First-principles data

According to OFR2, Cu2Cr3SbSe8 in R-3m has a density of states within about 0.4 eV of the Fermi level of 0.345 states/eV per atom, a spin polarisation near the Fermi level of 22.09 % and a largest spin moment on one atom of 2.951 μB.
At the HSE level, C6H10Br2HgN2S4 in P-1 shows a calculated band gap of 3.98 eV.
At the r2SCAN+U+rVV10 level, RbNiRhBr6 in P312 shows a net magnetic moment of 0.22 μB/atom.
According to r2SCAN+rVV10 and r2SCAN, Si2Se3S in Cm has a strongest infrared line of 432 cm-1, a strongest infrared line's intensity of 991 km/mol, a total infrared intensity of 1963 km/mol and a highest polar longitudinal frequency of 566 cm-1.
According to r2SCAN+rVV10, MgSn2Sb2 in R-3m has a bulk modulus of 48 GPa.
At the r²SCAN level, Y4Au3In in P4/mmm shows a mean Bader basin volume (Y) of 16.2 Å³, a mean Bader basin volume (Au) of 31.7 Å³ and a mean Bader basin volume (In) of 32.0 Å³.
At the r²SCAN level, ZrZnAl2 in P4/mmm shows a mean Bader charge (Zr) of 0.97 e, a mean Bader charge (Zn) of -0.74 e and a mean Bader charge (Al) of -0.11 e.
According to r2SCAN+U, SrMnO(BO3) in Pnma has a highest phonon frequency of 1316 cm-1, a highest longitudinal phonon frequency at gamma of 1313 cm-1, a mean phonon frequency of 457 cm-1, a Debye temperature of the mean phonon frequency of 877 K, a widest phonon gap of 244 cm-1 and a zero point energy of 85.0 meV/atom.
At the r2SCAN+rVV10 level, K2Au2P2Se6 in C2/m shows a gap slope with pressure of -58.2 meV/GPa, a calculated gap slope with log volume of 1.42 eV, a calculated least direct gap slope with log volume of 0.16 eV and a hydrostatic bulk modulus of 24.4 GPa.
According to r²SCAN, a dilute Mg impurity in Ta3Ni20B6 in Fm-3m (remark: it replaces Ta) has a heat of solution at saturation of 0.03 eV and a change of volume of 0.2 Å³ per solute atom.
At the r2SCAN+rVV10 level, Cmcm LaRh(010) on P21/c MoO2(010) shows a work of separation of 1.84 J/m², a shortest distance across of 2.10 Å and a contact potential of -3.31 eV.
According to r²SCAN, PbGe2O6 in P-31m has a field gradient Vzz (Pb) of -5.64 ×10²¹ V/m², a field gradient's asymmetry (Pb) of 0.00, a field gradient Vzz (Ge) of 1.87 ×10²¹ V/m², a field gradient's asymmetry (Ge) of 0.00, a quadrupole coupling size (Ge) of 8.88 MHz and a highest NQR line (Ge) of 1.48 MHz.
According to r2SCAN+rVV10, the (10-110) face of TlSmSe2 in R-3m (Se-terminated, with TlSm beneath, from the bulk band edges) (remark: 4f levels left out) has a surface electron affinity of 3.19 eV.
At the r²SCAN level, the (210) face of LiSn4Se4S4 in F-43m shows a work function of 4.77 eV.
At the r²SCAN level, LiIO2F2 in Cmcm shows a hole mass (along c) of 0.80 m_e, a hole mass (along a) of 5.2 m_e and a hole mass (along b) of 14 m_e.
At the r2SCAN+rVV10 level, ScPd3(110) on LaSn3(110) shows a work of separation of 2.96 J/m², a shortest distance across of 2.65 Å and a contact potential of 0.370 eV.
At the r2SCAN+rVV10 level, Ba2CaSn2Sb4 in C2/m shows a permittivity at 633 nm (ε1) of 11 and a permittivity at 633 nm (ε2) of 12.
At the r2SCAN+U level, Cs2KMoF6 in Fm-3m shows an elastic constant (C11) of 81.0 GPa, an elastic constant (C12) of 17.1 GPa and an elastic constant (C44) of 12.5 GPa.
According to r2SCAN+rVV10, hexagonal ZnS(10-10) [4H polytype] on Cu2MgSiS4(010) has a work of separation of 0.56 J/m², a shortest distance across of 2.29 Å and an interface dipole of 0.32 eV.
At the r2SCAN+U level, delafossite CuFeO2 in R-3m shows a spin moment of Fe of 3.99 μB. Measurements on CuFeO2 (R-3m) find an ordered moment of 4.4 μB (for Fe, by neutron diffraction).
At the AM05 level, PdSiTe in F-43m shows a density of states within about 0.2 eV of the Fermi level of 0.222 states/eV per atom, a mean Fermi velocity of 4.714 10⁵ m/s, a shear modulus (Hill average) of 15.13 GPa, a Young's modulus (Hill average) of 43.27 GPa, an elastic constant C11 of 136.7 GPa and an elastic constant C12 of 85.37 GPa.
According to r2SCAN+rVV10, KCeInSe3 in P2_1/m has a plasma frequency of 1.07 eV, a rms Fermi velocity of 1.08 ×10⁵ m/s, a resistivity times mean free path of 116 ×10⁻¹⁶ Ω m², a lowest plasma frequency of 0.12 eV, a highest plasma frequency of 1.82 eV and a resistivity times mean free path along best axis of 40.4 ×10⁻¹⁶ Ω m².
At the r2SCAN+rVV10 with HSE06 band edges level, a vacancy on the magnesium sublattice in ordered MgBr0.5Cl1.5 in R-3m (site 3a at 0 0 0) shows an emission width at 300 K (electron capture at charge -1) of 0.71 eV.
According to r²SCAN, PtCu3Zn in C2/m has a colour CIELAB (L*) of 82, a colour CIELAB (a*) of 2, a colour CIELAB (b*) of 5 and a colour CIELAB (C*) of 5.
According to HSE06 + spin-orbit coupling, electron carriers in MgPtAu2O4 in P2/m has a highest power factor over relaxation time (300 K) of 9.8 ×10¹⁰ W/(m K² s), a highest power factor over relaxation time (600 K) of 30 ×10¹⁰ W/(m K² s) and a highest power factor over relaxation time (900 K) of 53 ×10¹⁰ W/(m K² s).
At the HSE level, ErAgPb in P-62m shows a undoped conductivity over relaxation time (a, 300 K) of 31 ×10¹⁸ per Ω m s, a undoped conductivity over relaxation time (a, 600 K) of 31 ×10¹⁸ per Ω m s, a undoped conductivity over relaxation time (a, 900 K) of 32 ×10¹⁸ per Ω m s, a undoped conductivity over relaxation time (c, 300 K) of 78 ×10¹⁸ per Ω m s, a undoped conductivity over relaxation time (c, 600 K) of 83 ×10¹⁸ per Ω m s and a undoped conductivity over relaxation time (c, 900 K) of 90 ×10¹⁸ per Ω m s.
According to r2SCAN+rVV10 shifted to the HSE06 gap, C7H14O6 in C2 has a refractive index at 589 nm (at 25° from c) of 1.57, a refractive index at 589 nm (along b) of 1.58 and a refractive index at 589 nm (at 36° from a) of 1.60.
At the r²SCAN level, Th2CP in R-3m shows a wavelength (dip in reflectance) of 500 nm and a reflectance (dip in reflectance) of 31 %.
According to HISS, the (11-20) face of NaGeBiTe3 in P3m1 (6.5 Å film) has a calculated band gap of 1.06 eV.
At the r2SCAN+rVV10 shifted to the HSE06 gap level, Sr3SeS2 in Immm shows a refractive index at 589 nm (along a) of 2.20, a refractive index at 589 nm (along b) of 2.19 and a refractive index at 589 nm (along c) of 2.20.
At the r²SCAN level, Y2ZrIn in P4/mmm shows a colour CIELAB (L*) of 79, a colour CIELAB (a*) of 0.00, a colour CIELAB (b*) of 9 and a colour CIELAB (C*) of 9.
At the r2SCAN+rVV10 level, the CuAlO2(01−12)/Cu(111) interface (remark: this method failed a lab check: a work of adhesion's change between two substrates) shows a work of separation of 1.11 J/m², a work of adhesion (at most twice the metal's surface energy) of 1.11 J/m² and a contact angle of 114 degrees.